Calculations on the Sc-Pt compound Sc₄Pt₃ (space group R-3m) with BEEF-vdW (remark: doubtful: it includes the strain energy of another functional's geometry) yield an E_form of -1.05 eV per atom.
With r2SCAN meta-GGA, we obtain for lithium tantalate (LiTaO₃) (space group Pnma) a ⟨ε∞⟩ of 4.56. In experiments on LiTaO3 (R3c), the electronic permittivity is 4.53 (single crystal, along c, 300 K, infrared reflectivity fit).
Calculations on MgZn3Te4 (space group P-43m) with r2SCAN meta-GGA yield a theoretical direct band gap of 1.885 eV. In experiments on MgZn3Te4 (alloy, F-43m), the band gap is 2.4 eV (UV-vis-NIR transmittance).
With r2SCAN meta-GGA, we obtain for the Ni-Ir-Ga compound Ni₃IrGa (space group P2₁/c) a zz component of the Ga electric-field-gradient tensor in its principal axis system of 4.18 ×10²¹ V/m², a ηQ(Ga) of 0.66, an unsigned quadrupole coupling constant (QCC) of Ga of 17.3 MHz and a highest Ga NQR frequency of 9.25 MHz.
With r2SCAN meta-GGA, we obtain for Cu₂HgSnSe₂S₂ (space group C2) (evaluated at temperature T = 300 K) a 50% thermal conductivity accumulation frequency at 100 nm grain size of 31 cm⁻¹ and a 90% thermal conductivity accumulation frequency at 100 nm grain size of 86 cm⁻¹.
With r2SCAN meta-GGA, we obtain for Au₅Ge₂Sb₂ (space group C2/m) a bare intraband plasma frequency ħω_p of 4.84 eV, a minimum principal-axis bare plasma energy ħω_p,min of 3.61 eV, an energy of the lowest-lying plasmon of 12.05 eV, a LSPR quality factor −ε′/ε″ (λ = 633 nm) of 0.60, a solar absorptance αs (opaque) of 32 % and a luminous transmittance of a 10 nm thick film of 23 %.
Calculations on TiMo3 (space group Fm-3m) (+3% biaxial strain in the (111) plane, other dimensions held) with r2SCAN+rVV10 yield a DOS within ~0.2 eV of EF of 0.850 states/eV per atom and an average electron speed at the Fermi level of 5.308 10⁵ m/s.
With r2SCAN+rVV10, we obtain for tin antimonide (Sn₈Sb₃) (space group R-3m) a bandgap calculated with spin–orbit coupling (SOC) of 0.00 eV.
Calculations on Pt2CdB (space group P-3m1) with HSE06 hybrid DFT yield a DOS within ~0.2 eV of EF of 0.202 states/eV per atom and an average electron speed at the Fermi level of 7.545 10⁵ m/s.
With r2SCAN + SOC, we obtain for Fe3Au2 (space group I4/mmm) an orbital moment μL of Au for spins parallel to the c axis of 0.024 μ_B and an orbital moment per Au atom (M ∥ a) of 0.036 μ_B.
With r2SCAN+rVV10, we obtain for PbGeTeO₆ (space group P312) an atomic volume of 13.6 Å3/atom.
With PET-OMAD-S (machine-learned potential), we obtain for the Na-Ba-Hg-Bi compound NaBaHgBi (space group F-43m) (+1.5% biaxial strain in (111), no Poisson relaxation) an E_strain of 2.605 meV per atom and a direction-averaged in-plane stress σip (positive for tension) of 0.828 GPa.
Calculations on iron tetraboride (FeB₄) (space group Pnnm) with r2SCAN+DMFT at 600 K with a fixed double counting yield a smaller of the magnetic-ion shares of the valence and conduction band edge states in DMFT, taken as 0 when no gap exists or a wide band sets it of 0.00 %.
With r2SCANh, we obtain for calcium rhodium vanadium oxide (Ca₂RhVO₆) (space group P2₁/c) a theoretical band gap of 1.41 eV.
Calculations on the Ba-Sr-Ca-Zn compound Ba₅Sr₃Ca₂Zn₂ (space group Imm2) with PET-OMat-S (machine-learned potential) yield an E_form of -0.05 eV per atom.
With r2SCAN meta-GGA, we obtain for rubidium zinc plutonium fluoride (RbZnPuF₆) (space group Imma) an E_form of -3.35 eV per atom.
Calculations on yttrium cobalt rhodium silicide (YCo₂RhSi₂) (space group Imma) with r2SCAN meta-GGA yield a 4d orbital population per Y atom (occupied states) of 2.1, a DOS-weighted average of E − EF over occupied Y 4d states of -2.74 eV, a 3d orbital population per Co atom (occupied states) of 8.0, a DOS-weighted average of E − EF over occupied Co 3d states of -1.86 eV, a 4d orbital population per Rh atom (occupied states) of 8.4 and a DOS-weighted average of E − EF over occupied Rh 4d states of -3.15 eV.
With r2SCAN+U, we obtain for SrNiTeO₆ (space group P312) (evaluated at temperature T = 600 K) a size of cubic forces relative to harmonic forces in per cent for classical thermal motion of 19, a 4ph percentage of the scattering rate of heat-carrying modes of 9 and a Wigner coherence term as a percentage of total κL of 5.
With r2SCAN meta-GGA, we obtain for Y₃MgIr₂PtZn₂ (space group Amm2) an elastic stiffness C11 of 140 GPa, an elastic stiffness C12 of 97.8 GPa, an elastic stiffness C13 of 97.4 GPa, an elastic stiffness C22 of 153 GPa, an elastic stiffness C23 of 76.6 GPa and an elastic stiffness C33 of 156 GPa.
Calculations on scandium manganese copper silicide (Sc₂MnCuSi₄) (space group Amm2) ((001) plane strained biaxially by +1.2%) with DFT (PBEsol) yield a DOS within ~0.2 eV of EF of 0.482 states/eV per atom, an E_strain of 3.941 meV per atom and a direction-averaged in-plane stress σip (positive for tension) of 3.846 GPa.
Calculations on Ce2O3 (space group Ia-3) with r2SCAN+U yield a 5d orbital population per Ce atom (occupied states) of 1.2, a centroid of the occupied Ce 5d PDOS (E_VBM = 0) of -4.70 eV, a 4f orbital population per Ce atom (occupied states) of 1.2, a centroid of the occupied Ce 4f PDOS (E_VBM = 0) of -0.48 eV, a 2p orbital population per O atom (occupied states) of 4.8 and a centroid of the occupied O 2p PDOS (E_VBM = 0) of -4.22 eV.
With r2SCAN shifted to the HSE06 gap, we obtain for LiSc2RuO6 (space group P21/c) a n∞ of 2.36, a clamped-ion dielectric permittivity ε(∞) of 5.55, a refractive index at 589 nm of 2.52, a zero-frequency electronic birefringence Δn(0) of 0.089, a birefringence at 589 nm of 0.110 and an absorption threshold for vertical transitions at α = 1 μm⁻¹ of 2.69 eV.
Calculations on sodium niobate (NaNbO₃) (space group P4mm) with HSE06+BSE yield a binding energy of the lowest Q = 0 exciton of 0.534 eV, an EX (lowest bright state) of 3.507 eV, a strong-absorption onset (α = 10 μm⁻¹) of 3.358 eV, an optical reflectivity at a wavelength of 589 nm of 16.32 % and a refractive index at 589 nm of 2.355.
Calculations on mercury manganese protactinium sulfide (HgMn₄PaS₈) (space group R3m) with r2SCAN meta-GGA yield an E_form of -1.09 eV per atom.
Calculations on STO (SrTiO₃) (space group P2₁/m) with HSE06 hybrid DFT yield a clamped-ion dielectric permittivity ε(∞) of 3.18, an optical refractive index of 1.78, a linear birefringence of 0.070, a sub-gap reflectivity R of 0.079 and an electronic polarisability of 8.21 Å³ per formula unit. When SrTiO3 (Pm-3m) is measured, the refractive index is 2.49 (average index). When SrTiO3 (perovskite, Pm-3m) is measured, the electronic permittivity is 5.2. When SrTiO3 (phase not stated) is measured, the size of the birefringence is 0.001 (single crystal, 99% 18O-substituted, ferroelectric, approximate low-temperature maximum, zero field, rotating analyzer).
With DFT (PBEsol), we obtain for strontium calcium oxide (SrCaO₂) (space group R-3m) ((11-20) plane strained biaxially by -3%) an E_strain of 19.73 meV per atom and a direction-averaged in-plane stress σip (positive for tension) of -6.979 GPa.
With r2SCAN+U, we obtain for AgNi₃O₂F₆ (space group P-3m1) a ρλ along the worst axis of 128 ×10⁻¹⁶ Ω m² and a spin polarization P of the electric current of 100 %.
With r2SCAN+rVV10, we obtain for titanium tantalum fluoride (TiTaF) (space group Cm) a plasma frequency of 3.61 eV, a √⟨v_F²⟩ of 3.08 ×10⁵ m/s, a ρλ of 12.6 ×10⁻¹⁶ Ω m², a minimum plasma frequency of 0.15 eV, a plasma frequency along the direction where it is highest of 5.41 eV and a resistivity–mean free path product along the best axis of 5.62 ×10⁻¹⁶ Ω m².
Calculations on the 1L SnS/1T-TaS₂ interface with r2SCAN+rVV10 yield an unrelaxed work of adhesion of 0.388 J/m2, an out-of-plane spacing between the 2D layer and the electrode of 2.982 Å and a contact work function of 5.191 eV.
Calculations on strontium iridium arsenide (SrIrAs) (space group P2₁3) with r2SCAN meta-GGA yield a colour parameter L* of 76, a color coordinate a* of -7, a CIE b* of -1 and a chroma (C*ab) of 7.
With r2SCAN meta-GGA, we obtain for the Sr-Cu-Sn compound Sr₃Cu₂Sn₄ (space group C2/m) an ε2^inter(0.5 eV) of 29, an ε2^inter(0.75 eV) of 19, an ε2^inter(1 eV) of 12, an ε2^inter(1.25 eV) of 9.3, an ε2^inter(1.5 eV) of 13 and an ε2^inter(2 eV) of 15.
Calculations on the Zr-Ru-Mn-Al compound ZrRuMnAl (space group F-43m) (-1.6% uniaxial deformation along [001]) with PBEsol+DMFT yield a largest long-lived d-shell local moment in the paramagnetic state of 2.203 μ_B and a largest instantaneous d-shell magnetic moment of 2.718 μ_B.